Calculations on YPO2F2 (P-4m2) with r²SCAN yield a reflectance R at λ = 589 nm of 33.71 %, a n at 589 nm of 3.550, a k at 589 nm of 0.848, a n at 193 nm of 2.069 and a k at 193 nm of 0.504.
With r²SCAN, we obtain for Ti4Nb2Mo (P-1) an imaginary part of the interband dielectric function at 3 eV of 18 and an imaginary part of the interband dielectric function at 5 eV of 11.
With r²SCAN with HSE06 band edges, we obtain for a Ni substitutional on Ga in hexagonal gallium(III) sulfide (P61) (Wyckoff site 6a, x = 0.02, y = 0.36, z = 0.66) a spectral width of the emission at T = 300 K (e⁻ capture, initial q = 0) of 0.38 eV.
With r²SCAN with HSE06 band edges, we obtain for Tb on Na's site in Na2Li(NH2)3 (P42/m) (site 2a at 0 0 0) (remark: further charges may be stable; 4f levels left out) a (2+/+) defect level above the top of the valence band of 3.88 eV, a (2+/+) defect level below the bottom of the conduction band of 0.11 eV, a (+/0) defect level above the top of the valence band of 3.96 eV and a (+/0) defect level below the bottom of the conduction band of 0.03 eV.
With r²SCAN+rVV10, we obtain for Ge2SeS (P21/m) (at 600 K) a 3rd-order/2nd-order force ratio in percent for thermal displacements with classical statistics of 27, a four-phonon percentage of the total scattering rate of heat-carrying phonons of 17 and a wave-like tunneling share of κL in percent of 7.
With r²SCAN, we obtain for Mg2Zn3Si (R-3m) a bulk modulus of 73 GPa.
With r²SCAN+rVV10, we obtain for NaH4I (Immm) (remark: The exfoliation energy lies outside the usual range, so it may be wrong) an exfoliation energy per unit area of 3.6 meV Å⁻², a per-atom exfoliation energy of 12 meV per atom, a monolayer IP of 5.85 eV and an electron affinity of the monolayer of 0.65 eV.
With r²SCAN, we obtain for the (110) surface of Ba2ThO4 (Pbam) a surface ionisation energy of 3.04 eV.
Calculations on Sr2Rh3Sb (P63/mmc) with r²SCAN yield a L* value of 79, an a* coordinate in CIELAB color space of -7, a b* of 7 and a chroma in the CIE L*a*b* colour space of 9.
Calculations on SrZrAu2 (P4/mmm) with AM05 yield an average DOS within approximately ±0.2 eV of the Fermi level of 0.933 states/eV per atom, a ⟨vF⟩ of 3.294 10⁵ m/s and an elastic stiffness constant C12 of 82.49 GPa.
Calculations on CuInZrSeS2 (Cmcm) with HSE06+SOC yield an intrinsic carrier density at 600 K of 4.7e+15 cm^-3 and an intrinsic carrier density at 900 K of 3e+17 cm^-3.
With r²SCAN+rVV10, we obtain for BeIBr (Ima2) a mean Bader effective charge QB of Be of 1.66 e, a mean Bader effective charge QB of I of -0.79 e and a mean Bader effective charge QB of Br of -0.86 e.
With r²SCAN+rVV10, we obtain for KLiGeCl4 (P21/m) a V/N of 25.1 Å³ per atom.
Calculations on Pd6Bi (R-3m) with r²SCAN yield a ħω_p (intraband, unscreened) of 4.55 eV, a smallest principal Drude plasma energy ħω_p of 2.88 eV, a −ε1/ε2 at 633 nm of 0.54, a fraction of incident sunlight absorbed by an opaque specimen of 33 %, a visible light transmission (VLT) through a 10 nm film of 27 % and a hyperbolic bandwidth of 0.00 eV.
With r²SCAN shifted to the HSE06 gap, we obtain for Rb2KCuF6 (I4/m) an absorption threshold for vertical transitions at α = 1 μm⁻¹ of 4.38 eV, a calculated absorption onset energy minus bandgap of 0.00 eV, an absorption threshold for vertical transitions at α = 10 μm⁻¹ of 4.41 eV, an α at 589 nm (direct transitions only) of 0.00 per μm and a maximum theoretical PV efficiency for a 0.5-micrometer-thick absorber (direct absorption only) of 0.0 %.
With r²SCAN+rVV10, we obtain for a neutral Se vacancy in Mo2Se3S (P-6m2) (site 2g at 0 0 0.31, Se-rich) an unrelaxed E_form of 3.11 eV and a ΔM_tot of 0.0 μ_B.
With PET-OMAD-S (machine-learned potential), we obtain for AlW5 (C2/m) a V/N of 15.5 Å³ per atom.
Calculations on RuPt2Li (P4/mmm) with PET-OMAD-S (machine-learned potential) yield a bulk modulus of 128 GPa.
With r²SCAN, we obtain for atacamite (copper oxychloride) (at T = 300 K) a κL ∥ a (within one 100 nm grain) of 3.9 W/(m·K), a b-axis κph within one 100 nm crystallite of 2.9 W/(m·K) and a lattice thermal conductivity along the c axis within a single 100 nm grain of 2.2 W/(m·K).
With r²SCAN with HSE06 band edges, we obtain for Cl on O's site in scheelite LuNbO4 (I41/a) a (+/0) defect level above the top of the valence band of 3.85 eV and a (+/0) defect level below the bottom of the conduction band of 1.50 eV.
Calculations on beta-tin monosulfide (Cmcm) (+1% (001) biaxial strain) with PET-OMAD-S (machine-learned potential) yield a V/N of 23.3 Å³ per atom. When unstrained SnS (Pnma) is measured, the volume is 24.19 Å³/atom (diffraction).
With r²SCAN, we obtain for FeNiRh2 (P4/mmm) a N(EF) of 0.95 per eV per atom.
Calculations on C5H12CuIN2S (P-1) with r²SCAN+rVV10 yield an E_f of -0.15 eV per atom.
Calculations on Sc2TeS (R-3m) (in the unit cell of Y2TeS) with r²SCAN (remark: doubtful) yield an intraband plasma energy for polarisation parallel to the c axis of 0.708 eV and a c-axis resistivity scaling figure of merit (ρ0λ) of 323.7 10⁻¹⁶ Ω m².